Simulation summary

At the PBEsol+DMFT level, ZrTaNi2Ge4 in P4mm, no. 99 shows a linear specific heat coefficient γ of 19.352 mJ/(mol K²).

At the DFT-r2SCAN level, Ti5GaSn3 in P63/mcm, no. 193 shows an E_hull of 0.0 meV/atom, a crystal binding energy relative to isolated atoms of 4.50 eV per atom, a DOS at E_F of 0.68 per eV per atom, an unrenormalized Sommerfeld coefficient γ_0 of 14.40 mJ/(mol K²), a density ρ of 6.80 g/cc and a formation energy with SOC of -0.493 eV per atom.

At the DFT-r2SCAN level, ZrZnIn in P63/mmc shows an E_hull of 29 meV/atom, a crystal binding energy relative to isolated atoms of 3.55 eV per atom, a DOS at E_F of 0.33 per eV per atom, an unrenormalized Sommerfeld coefficient γ_0 of 2.34 mJ/(mol K²) and a density ρ of 7.73 g/cc.

At the DFT-PBEsol level, AuAl in P4/nmm, no. 129 shows a mean coefficient of linear thermal expansion at T = 300 K of 15.13 ppm/K, an α_⊥c(300 K) of 17.32 ppm/K, a c-axis coefficient of thermal expansion (CTE) at 300 K of 10.77 ppm/K, a macroscopic Grüneisen parameter at 300 K of 2.144, a heat capacity at constant pressure (300 K) of 48.46 J/(mol K) and an entropy S at T = 298.15 K of 74.30 J/(mol K).

At the r²SCAN+rVV10 level, CaMgBi in I4/mmm shows an E_hull of 22 meV/atom, a crystal binding energy relative to isolated atoms of 2.92 eV per atom, a DOS at E_F of 0.19 per eV per atom, an unrenormalized Sommerfeld coefficient γ_0 of 1.32 mJ/(mol K²), a density ρ of 5.43 g/cc and a formation energy with SOC of -0.708 eV per atom.

According to DFT-r2SCAN, La12In3Al in P4/mmm has an E_hull of 15 meV/atom, a crystal binding energy relative to isolated atoms of 3.97 eV per atom, a DOS at E_F of 1.32 per eV per atom, an unrenormalized Sommerfeld coefficient γ_0 of 49.9 mJ/(mol K²) and a density ρ of 6.55 g/cc.

At the r²SCAN+rVV10 level, amorphous Al46La24B16Si14 oxide (remark: a learned potential made the glass) shows a lattice vibrational entropy at 300 K of 1.97 k_B per atom and a ZPE of 90.1 meV/atom.

At the DFT-r2SCAN level, MgTa2Ir2 in P4/mbm, no. 127 shows an E_hull of 120 meV/atom, a crystal binding energy relative to isolated atoms of 6.86 eV per atom, a DOS at E_F of 0.57 per eV per atom, an unrenormalized Sommerfeld coefficient γ_0 of 6.70 mJ/(mol K²), a density ρ of 14.82 g/cc and a formation energy with SOC of -0.497 eV per atom.

According to DFT-r2SCAN, Mg9InAl2 in P4/mmm, no. 123 has an E_hull of 17 meV/atom, a crystal binding energy relative to isolated atoms of 2.11 eV per atom, a DOS at E_F of 0.40 per eV per atom, an unrenormalized Sommerfeld coefficient γ_0 of 11.3 mJ/(mol K²) and a density ρ of 2.53 g/cc.

According to r²SCAN+rVV10, HoSI in Pmmn, no. 59 has a vibrational contribution to the entropy at 50 K of 24.3 J/(mol K), a vibrational contribution to the entropy at 100 K of 53.4 J/(mol K), a vibrational contribution to the entropy at 200 K of 95.4 J/(mol K), a vibrational contribution to the entropy at 298 K of 123.0 J/(mol K), a vibrational contribution to the entropy at 600 K of 174.0 J/(mol K) and a vibrational contribution to the entropy at 1000 K of 211.8 J/(mol K).

According to DFT-r2SCAN, MgCr2Pd9 in P4/mmm, no. 123 has an E_hull of 0.0 meV/atom, a crystal binding energy relative to isolated atoms of 4.06 eV per atom, a DOS at E_F of 1.15 per eV per atom, an unrenormalized Sommerfeld coefficient γ_0 of 32.4 mJ/(mol K²) and a density ρ of 10.09 g/cc.

According to DFT-r2SCAN, ZnIn5 in P-6m2 has a crystal binding energy relative to isolated atoms of 2.18 eV per atom, a DOS at E_F of 0.43 per eV per atom, an unrenormalized Sommerfeld coefficient γ_0 of 6.00 mJ/(mol K²) and a density ρ of 7.19 g/cc.

Experiment gives Sm2O3 (C2/m) a heat capacity of 114 J/(mol K) (298.15 K, evaluated compilation). At the DFT-r2SCAN level, monoclinic Sm2O3 shows a C_V at 50 K of 22.0 J/(mol K), a C_V at 100 K of 50.0 J/(mol K), a C_V at 200 K of 87.0 J/(mol K), a C_V at 298 K of 103.5 J/(mol K), a C_V at 600 K of 118.5 J/(mol K) and a C_V at 1000 K of 122.5 J/(mol K).

According to DFT-r2SCAN, AgTaF6 in P-31c, no. 163 has a C_V at 50 K of 65.6 J/(mol K), a C_V at 100 K of 106.4 J/(mol K), a C_V at 200 K of 148.0 J/(mol K), a C_V at 298 K of 168.8 J/(mol K), a C_V at 600 K of 189.6 J/(mol K) and a C_V at 1000 K of 196.0 J/(mol K).

At the PBEsol+DMFT level, Co2Sn3 in P63/mmc shows a linear specific heat coefficient γ of 11.055 mJ/(mol K²).

At the DFT-r2SCAN level, Mg3Ni4Ga2 in C2/m, no. 12 shows an E_hull of 117 meV/atom, a crystal binding energy relative to isolated atoms of 3.50 eV per atom, a DOS at E_F of 0.48 per eV per atom, an unrenormalized Sommerfeld coefficient γ_0 of 10.08 mJ/(mol K²) and a density ρ of 5.49 g/cc.

According to PBEsol+DMFT, Y3AgPd2Si2Ge in Amm2, no. 38 has a linear specific heat coefficient γ of 13.257 mJ/(mol K²).

Experimentally, LaPt5 (P6/mmm) has a Sommerfeld coefficient of 13.98 mJ/(mol K²) (CaCu5 type, polycrystal, low-temperature calorimetry). According to DFT-r2SCAN, LaPt5 in P6/mmm has an E_hull of 0.0 meV/atom, a crystal binding energy relative to isolated atoms of 6.22 eV per atom, a DOS at E_F of 0.65 per eV per atom, an unrenormalized Sommerfeld coefficient γ_0 of 9.24 mJ/(mol K²), a density ρ of 16.52 g/cc and a formation energy with SOC of -0.802 eV per atom.

At the PBEsol+DMFT level, Ta2Ir3Co3 in P-6m2, no. 187 shows a linear specific heat coefficient γ of 18.136 mJ/(mol K²).

According to r²SCAN, harmonic, at constant volume, NiRu3Al4 in Pmmm, no. 47 has a harmonic heat capacity C_V at 298 K (r2SCAN) of 175.2 J/(mol K).

According to DFT-r2SCAN, CrTi4S8 in C2/m, no. 12 has an E_hull of 0.0 meV/atom, a crystal binding energy relative to isolated atoms of 5.03 eV per atom, a DOS at E_F of 0.39 per eV per atom, an unrenormalized Sommerfeld coefficient γ_0 of 12.0 mJ/(mol K²) and a density ρ of 3.54 g/cc.

At the DFT-r2SCAN level, Sm9Sb5O5 in P4/n, no. 85 (remark: 4f levels left out) shows a DOS at E_F of 0.24 per eV per atom, an unrenormalized Sommerfeld coefficient γ_0 of 10.8 mJ/(mol K²), a density ρ of 7.38 g/cc and a density of states at the Fermi energy including spin-orbit interaction of 0.25 per eV per atom.

According to DFT-r2SCAN, Hf2CuAg in P4mm, no. 99 has an E_hull of 30 meV/atom, a crystal binding energy relative to isolated atoms of 4.99 eV per atom, a DOS at E_F of 0.53 per eV per atom, an unrenormalized Sommerfeld coefficient γ_0 of 5.00 mJ/(mol K²), a density ρ of 12.18 g/cc and a formation energy with SOC of -0.116 eV per atom.

According to DFT-r2SCAN, CaScAs in I4/mmm, no. 139 has an E_hull of 14 meV/atom, a crystal binding energy relative to isolated atoms of 4.12 eV per atom, a DOS at E_F of 0.47 per eV per atom, an unrenormalized Sommerfeld coefficient γ_0 of 3.33 mJ/(mol K²) and a density ρ of 3.72 g/cc.